First-principles data

crystal  space group  system  measured  theory  remark  computed bandgap energy [eV]
chalcopyrite GaAgSe2  I-42d  -  band gap = 1.83 eV  DFT-HSE06  -  1.40
tetragonal LiNaS  P4/nmm  -  -  DFT-HSE06  -  4.23
AlCu5  -  (10-10) film, approximately 8 Å in thickness, {11-20}-oriented in the parent hexagonal frame, cobalt in place of the outermost copper  -  DFT-HSE06  -  0.00
graphite (C)  P63/mmc  -1% uniaxial strain along [1-100]  unstrained C (graphite, P63/mmc): band gap = 0.0 eV (0 K)  HISS  -  0.00
α-YSF  P4/nmm  -  -  r2SCAN+SOC  -  1.62
orthorhombic GaCsP2  P212121  -  -  DFT-r2SCAN  -  2.05
orthorhombic Zn2CdTe3  Imm2  -  -  r2SCAN+rVV10  -  1.52
BaAgAuSe2  Cmme  on the lattice of BaAgAuS2  -  DFT-HSE06  -  1.19
rhombohedral DyNaS2  R-3m  -  -  DFT-HSE06  4f levels left out  3.16
Zn5OTe4  I-4  -  -  evGW0@r2SCAN  -  1.66
monoclinic Mg2SrK2S4  C2/m  -  -  DFT-HSE06  -  3.49
rhombohedral Ag3K3SbAs  R3m  at a pressure of 1.5 GPa  -  DFT-PBEsol  -  0.95
Bi2GeS4  R-3m  -  -  r2SCAN+rVV10  -  0.93
tetragonal Be2CdMgS4  I-4  -  -  DFT-HSE06  -  4.19
tetragonal Mg4Sb2O  I4/mmm  -  -  DFT-r2SCAN  -  0.61
monoclinic TiU2Rb3Te6  C2/m  -  -  r2SCAN+rVV10  -  0.00
Au2Sb2TeSe  P-1  -  -  DFT-HSE06  -  0.35
tetragonal Ta2FeO6  P42/mnm  -  -  DFT-HSE06  -  2.58
tetragonal AlCd4Hf5  P4/mmm  +1.5% equibiaxial strain in (001), other strain components zero  -  DFT-HSE06  -  0.00
wurtzite-derived MgGeN2  -  -  MgGeN2 (Pna21): band gap = 4.28 eV (film, optical transmittance)  an optimally tuned hybrid with spin-orbit coupling  -  4.68
Ag3TaF8  C2/c  -  -  DFT-HSE06  -  4.20
rhombohedral Cu3K2RbP2  R-3m  ε = +2.25% along [11-20], all other strain components zero  -  DFT (LDA)  -  1.26
monoclinic OsAg2NaCl8  P2/m  -  -  DFT-HSE06  -  0.00
hexagonal ScP  P-6m2  +3% strain applied along the [11-20] axis  unstrained ScP (Fm-3m): band gap = 1.1 eV (p to d gap)  mTASK  -  0.00
orthorhombic ScAsTe  Pnma  -  -  r2SCAN+rVV10  -  0.29
PbFI  -  sheet  -  DFT-HSE06  -  3.23
rhombohedral ReC2O2I2  R-3  -  -  DFT-HSE06  -  1.72
cristobalite-type BPO4  -  -  -  DFT-HSE06  -  9.52
rhombohedral Zn3Be2S5  R3m  at a pressure of 10 GPa  -  DFT-r2SCAN  -  2.88
rhombohedral GaInZnO4  R3m  -  GaInZnO4 (phase not stated): band gap = 3.4 eV  DFT-HSE06  -  3.01
triclinic TiCa4N4  P-1  -1% strain applied along the [001] axis  -  DFT-HSE06  -  2.50
trigonal Pt2PuBaAs2  P-3m1  -  -  DFT-HSE06  -  0.00